compound	symmetry	case	theory	result	lab value
orthorhombic Rb2LiCoF6	Immm	-	r2SCAN+U	net spin moment 0.00 Bohr magnetons per atom	-
tetragonal ZnHfSb	P4/nmm	-	PET-OMat-S (machine-learned potential)	min. optical phonon freq. at Γ (imag. as negative) 73.94 cm^-1	-
orthorhombic Hf2Rh5Pt	Pbam	-	r2SCAN meta-GGA	spectral reflectance R(λ) at 450 nm 55 %; spectral reflectance R(λ) at 550 nm 38 %; spectral reflectance R(λ) at 633 nm 59 %; spectral reflectance R(λ) at 650 nm 62 %	-
tetragonal K2BaBiH	P4/mmm	-	r2SCAN+rVV10	hole effective mass in the ab plane 0.22 m_e; effective mass of holes in the c direction 3.9 m_e	-
monoclinic BaAgCuF6	C2	-	r2SCAN+U	E_hull 76 meV per atom; mass per unit volume 4.82 g cm⁻³	-
Ba3Ca2As3	P63/mcm	(11-20) surface	r2SCAN+rVV10	surface energy γ 0.64 J m-2	-
monoclinic Cu2NiSiO4	P2/m	under uniaxial strain of +1.6% in the [001] direction	DFT (PBEsol)	min. optical phonon freq. at Γ (imag. as negative) 85.85 cm^-1	-
omega-phase Ti	-	under uniaxial strain of -0.5% in the [0001] direction	GFN1-xTB (tight binding)	average volume per atom 18.2 Å³ per atom	unstrained Ti (P63/mmc): volume = 17.66 Å³/atom (diffraction)